First-principles data

## InSeS (space group P21/c)
PET-MAD-S 1.6 (machine-learned potential) results
bulk modulus B0: 33 GPa

## AuTi₄N₂S (space group P6̄m2, hexagonal)
r²SCAN results
bulk modulus B0: 190 GPa

## Al₅Ga₂P₆As (space group R3m, rhombohedral)
SevenNet-l3i5 (machine-learned potential) results
bulk modulus B0: 80 GPa

## calcium gold silicide (CaAu₂Si) (space group Cmcm, orthorhombic)
r²SCAN results
bulk modulus B0: 88 GPa

## rhombohedral Bi2Se3 (space group R-3m)
r²SCAN+D3 results
bulk modulus B0: 33 GPa
expt.: bulk modulus = 53 GPa (rhombohedral tetradymite, 300 K, high-pressure powder XRD)

## yttrium scandium sulfide (YScS₃) (space group C2/m, monoclinic)
PET-OMAD-S+D3(BJ) (machine-learned potential) results
bulk modulus B0: 44 GPa

## zinc titanium niobium oxide (ZnTiNb₂O₈) (space group P2, monoclinic)
r²SCAN results
bulk modulus B0: 175 GPa

## KSb₂(PO₄)(SO₄)₂ (space group P1̄, triclinic)
r²SCAN results
bulk modulus B0: 30 GPa

## Ni(BF₄)₂ (space group C2/c, monoclinic)
r²SCAN+U+rVV10 results
bulk modulus B0: 14 GPa

## barium tantalum oxide (BaTaO₃) (space group Pm3̄m, cubic)
r²SCAN+rVV10 results
bulk modulus B0: 201 GPa

## lanthanum stannate (space group P2₁/c, monoclinic)
r²SCAN results
bulk modulus B0: 51 GPa
expt.: La2Sn2O7 (Fd-3m): bulk modulus = 188.9 GPa (powder, ultrasonic resonance)

## Pt8Cu (space group I4/mmm)
GGA-PBEsol results
bulk modulus B0: 276 GPa

## Ni3C (space group R-3c)
r²SCAN results
bulk modulus B0: 217 GPa

## SrZn₂(AsO₄)₂ (space group P2₁/c, monoclinic)
r²SCAN results
bulk modulus B0: 63 GPa

## intermetallic Ca₂InBi₆ (space group C2/m, monoclinic)
r²SCAN+rVV10 results
bulk modulus B0: 36 GPa

## Al5PtPd2 (space group I4/mmm), on the lattice of Al5PtNi2
EAM (force field) results
bulk modulus B0: 174 GPa

## scandium titanium tin nitride (ScTiSnN) (space group P6₃mc, hexagonal)
r²SCAN results
bulk modulus B0: 134 GPa

## barium thallium indium antimonide (Ba₄Tl₃InSb₄) (space group Cm, monoclinic)
r²SCAN results
bulk modulus B0: 29 GPa

## GeAsSe (space group Pnna)
r²SCAN+rVV10 results
bulk modulus B0: 28 GPa

## Cs2Al2Sb2O7 (space group P-3m1)
r²SCAN results
bulk modulus B0: 46 GPa

## In4Ga2P3As3 (space group P-4m2)
r²SCAN results
bulk modulus B0: 68 GPa

## copper tin antimonide (Cu₂SnSb) (space group R3̄m, rhombohedral)
GGA-PBEsol results
bulk modulus B0: 83 GPa

## chromium hafnium nitride (CrHf₃₁N₁₆) (space group Pm, monoclinic)
r²SCAN results
bulk modulus B0: 195 GPa

## zirconium tin carbide MAX phase
r²SCAN results
bulk modulus B0: 138 GPa